1. cesium hexafluorophosphate (Fm-3m): r2SCAN0 volume 24.4 Å³ per atom
2. Pt2Cu3 (P-3m1): r2SCAN meta-GGA volume 15.0 Å³ per atom
3. WMoIrPt (Pmm2): r2SCAN meta-GGA volume 15.0 Å³ per atom
4. Ca3Cu2O4Br2 (I4/mmm): rev-vdW-DF2 volume 15.9 Å³ per atom
5. TlLuOS (R-3m): r2SCAN+rVV10 volume 20.3 Å³ per atom
6. iridium hexafluoride (Im-3m): DFT (PBE) volume 22.4 Å³ per atom [expt.: IrF6 (Pnma): volume = 14.22 Å³/atom (diffraction)]
7. LiI (Pm-3m): PET-OMAD-S (machine-learned potential) volume 27.7 Å³ per atom [expt.: LiI (Fm-3m): volume = 27.00 Å³/atom (diffraction)]
8. cubic rubidium lead bromide (Pm-3m): r2SCAN+rVV10 volume 40.5 Å³ per atom
9. B20 PtAl: r2SCAN meta-GGA volume 14.5 Å³ per atom
10. scandium tantalate (P-4m2): MACE-MPA-0+D3(BJ) (machine-learned potential) volume 10.5 Å³ per atom
11. Hg2CdSnF6 (Pnnm): r2SCAN meta-GGA volume 17.8 Å³ per atom
12. Ca2Ir9B6 (R-3m): r2SCAN meta-GGA volume 13.8 Å³ per atom